Computed values

r2SCAN+rVV10 predicts that triclinic Ac5Sb4F3 (space group P-1, No. 2) has a bulk modulus of 57 GPa.
DFT-r2SCAN gives tetragonal PdAuZn2 (space group P4/mmm, No. 123) a bulk modulus of 148 GPa.
DFT-r2SCAN predicts that CeTm3S6 (space group P21/m) (remark: One compound that might be among its lowest competing phases, CeTmS3 (from the Materials Project, space group Pnma, with 60 atoms in its primitive cell), went uncalculated, so the energy above the hull may be too low) has an energy above hull of 0.0 meV/atom.
DFT-r2SCAN predicts that tetragonal ZnIrSbO6 (space group P42nm, No. 102) (600 K) has a frequency below which heat is carried (50%) of 77 cm-1 and a frequency below which heat is carried (90%) of 180 cm-1.
DFT-HSE06 predicts that Sr3Cu2Cd2As4 (space group P-3m1) has a computed least direct gap of 0.82 eV and a computed band gap with spin-orbit coupling of 0.79 eV.
DFT-HSE06 gives orthorhombic NbPdTe5 (space group Pnma, No. 62) a computed band gap with spin-orbit coupling of 0.00 eV.
r2SCAN+D4 predicts that RhSb3 (space group Im-3) has an elastic constant C33 of 200 GPa, an elastic constant C44 of 53.4 GPa and an elastic constant C66 of 53.4 GPa.
r2SCAN+U gives trigonal CdSnVF6 (space group P-31c, No. 163) a nearest neighbours (V–F) of 2.09 Å, a nearest neighbours (Cd–F) of 2.24 Å and a nearest neighbours (Sn–F) of 2.41 Å.
DFT-r2SCAN gives monoclinic Sr3MgGe2O8 (space group C2/c, No. 15) an elastic constant (C11) of 145 GPa, an elastic constant (C12) of 78.0 GPa, an elastic constant (C13) of 37.9 GPa, an elastic constant (C22) of 191 GPa, an elastic constant (C23) of 54.1 GPa and an elastic constant (C33) of 214 GPa.
DFT-HSE06 predicts that orthorhombic molybdenum hexafluoride has a computed least direct gap of 5.85 eV and a computed band gap with spin-orbit coupling of 5.83 eV.
DFT-r2SCAN predicts that LaNiZn2 (space group R3m) has a plasma frequency of 4.32 eV, a rms Fermi velocity of 4.27 ×10⁵ m/s, a resistivity times mean free path of 13.1 ×10⁻¹⁶ Ω m², a lowest plasma frequency of 2.80 eV, a highest plasma frequency of 4.90 eV and a resistivity times mean free path along best axis of 10.5 ×10⁻¹⁶ Ω m².
DFT-r2SCAN predicts that tetragonal TiFe3Ni12 (space group P4/mmm, No. 123) has an electrons per atom (filled shells, Ti 3d) of 3.0, a band centre from the Fermi level (filled shells, Ti 3d) of -2.90 eV, an electrons per atom (filled shells, Fe 3d) of 6.5, a band centre from the Fermi level (filled shells, Fe 3d) of -3.86 eV, an electrons per atom (filled shells, Ni 3d) of 8.8 and a band centre from the Fermi level (filled shells, Ni 3d) of -2.42 eV.
DFT-HSE06 predicts that the (010) facet of monoclinic SnSe3 (space group P21/m, No. 11) (film thickness 8.2 Å) (remark: doubtful: it includes the strain energy of another functional's geometry) has a surface energy of 0.1 J/m².
r2SCAN+SOC gives electrons in monoclinic ThZr2F12 (space group C2/m, No. 12) a Seebeck coefficient at 900 K (doping 1e+18 per cm³) of -740 μV/K, a Seebeck coefficient at 900 K (doping 1e+19 per cm³) of -542 μV/K, a Seebeck coefficient at 900 K (doping 1e+20 per cm³) of -343 μV/K and a Seebeck coefficient at 900 K (doping 1e+21 per cm³) of -146 μV/K.
DFT-r2SCAN predicts that the (101) facet of tetragonal CeRh2Ge2 (space group I4/mmm, No. 139) (top layer Ge, then Rh) has a work function of 4.6 eV.
DFT-r2SCAN gives Sr2FeCrAsO3 (space group P4/nmm) a mean on site force constant (Sr) of 117 N/m, a mean on site force constant (Fe) of 138 N/m, a mean on site force constant (Cr) of 330 N/m, a mean on site force constant (As) of 147 N/m and a mean on site force constant (O) of 164 N/m.
r2SCAN+rVV10 predicts that amorphous 88.7Y2O3·11.3SiO2 (remark: a learned potential made the glass) has a density of 5.002 g/cm³, a Young's modulus of 112.070 GPa, a mean coordination of the cations of 5.992, a mean bond length of 2.260 Å and a formation energy of -3.768 eV/atom.
r2SCAN+SOC gives electrons in monoclinic Li5NbO5 (space group C2/c, No. 15) a Seebeck coefficient at 900 K (doping 1e+18 per cm³) of -700 μV/K, a Seebeck coefficient at 900 K (doping 1e+19 per cm³) of -502 μV/K, a Seebeck coefficient at 900 K (doping 1e+20 per cm³) of -310 μV/K and a Seebeck coefficient at 900 K (doping 1e+21 per cm³) of -152 μV/K.
DFT-r2SCAN predicts that TlGaCr2O8 (space group P-3m1) has an electrons per atom (filled shells, Ga 4p) of 0.7, a band centre from the valence band top (filled shells, Ga 4p) of -4.60 eV, an electrons per atom (filled shells, Cr 3d) of 3.9, a band centre from the valence band top (filled shells, Cr 3d) of -3.75 eV, an electrons per atom (filled shells, O 2p) of 4.7 and a band centre from the valence band top (filled shells, O 2p) of -2.25 eV.
r2SCAN+rVV10 gives the (100) facet of pyrite-type MgSe2 (space group Pa-3, No. 205) a surface energy of 0.5 J/m².
DFT-r2SCAN gives hexagonal MnNiSi (space group P-62m, No. 189) an absorption of a small sphere in water (400 to 700 nm) of 14 μm²/μm³ and an absorption of a small sphere in water (700 to 1350 nm) of 4.8 μm²/μm³.
r2SCAN+SOC predicts that monoclinic Ba3Ta2S8 (space group P2/m, No. 10) (remark: The undoped crystal's own electrons and holes change the coefficient by 10 μV/K or more up to 10¹⁸ per cm³ at 900 K, and the second set's often at heavier doping and lower temperature too. Those values hang on the gap, and on giving electrons and holes the same relaxation time. r2SCAN usually makes a gap too narrow. HSE06 gives these bands a gap of 1.36 eV) has a undoped conductivity over relaxation time (600 K) of 0.00047 ×10¹⁸ per Ω m s and a undoped conductivity over relaxation time (900 K) of 0.016 ×10¹⁸ per Ω m s.
r2SCAN+rVV10 and r2SCAN predicts that cubic Ag3VSe4 (space group P-43m, No. 215) has a hole Frohlich coupling of 0.323, a hole polaron binding of 6.1 meV, a hole polaron mass of 0.74 m_e and a mean longitudinal polar phonon of 19 meV.
DFT-r2SCAN predicts that orthorhombic YCoNi (space group Imma, No. 74) has a states at the Fermi level of 0.71 per eV per atom.
DFT-r2SCAN predicts that orthorhombic Fe2NiAl3 (space group Pmmm, No. 47) has a shear modulus of 78 GPa and a Young's modulus of 195 GPa.
BLYP predicts that tetragonal CeCoIn5 (space group P4/mmm, No. 123) has a spin moment of Ce of 0.90 μB and a spin moment of Co of 0.33 μB.
r2SCAN+SOC gives AgBiSeS (space group P63mc) (remark: The undoped crystal's own electrons and holes change the coefficient by 10 μV/K or more up to 10¹⁹ per cm³ at 600 K and up to 10²⁰ at 900 K, and the second set's often at heavier doping and lower temperature too. Those values, of which some even have their sign reversed, hang on the gap, and on giving electrons and holes the same relaxation time. r2SCAN usually makes a gap too narrow. HSE06 gives these bands a gap of 0.85 eV) a undoped Seebeck coefficient (a, 600 K) of -377 μV/K, a undoped Seebeck coefficient (a, 900 K) of -240 μV/K, a undoped Seebeck coefficient (c, 600 K) of 356 μV/K and a undoped Seebeck coefficient (c, 900 K) of 279 μV/K.
HSEsol predicts that Mn substituting for V in VTa4NbC6 (space group P3m1) (1 in 4) has a density of states within about 0.4 eV of the Fermi level of 0.271 states/eV per atom, a spin polarisation near the Fermi level of 2.27 %, a net spin moment of the cell of 6.073 μB and a largest spin moment on one atom of 3.344 μB.
DFT-r2SCAN predicts that defect wurtzite C2HN3 has a mean Bader charge (C) of 1.41 e, a mean Bader charge (H) of 0.48 e and a mean Bader charge (N) of -1.10 e.
r2SCAN+SOC gives rhombohedral CsSr2AtO6 (space group R3, No. 146) a valence spin splitting of 0.00 meV and a conduction spin splitting of 0.00 meV.
r2SCAN+rVV10 with HSE06 band edges gives Te on Si's site in Cu2SiTe3 (space group Cc) (in the growth that favours it most) (remark: further charges may be stable) a formation energy with Fermi level in mid gap of 1.59 eV.
r2SCAN+SOC gives hexagonal LaAuSn (space group P63mc, No. 186) (remark: The undoped crystal's own electrons and holes change the coefficient by 10 μV/K or more up to 10²⁰ per cm³ at 300 K, up to 10²⁰ at 600 K and up to 10²⁰ at 900 K, and the second set's often at heavier doping and lower temperature too. Those values, of which some even have their sign reversed, hang on the overlap, and on giving electrons and holes the same relaxation time. r2SCAN can close a real gap) a undoped conductivity over relaxation time (300 K) of 13 ×10¹⁸ per Ω m s, a undoped conductivity over relaxation time (600 K) of 18 ×10¹⁸ per Ω m s and a undoped conductivity over relaxation time (900 K) of 24 ×10¹⁸ per Ω m s.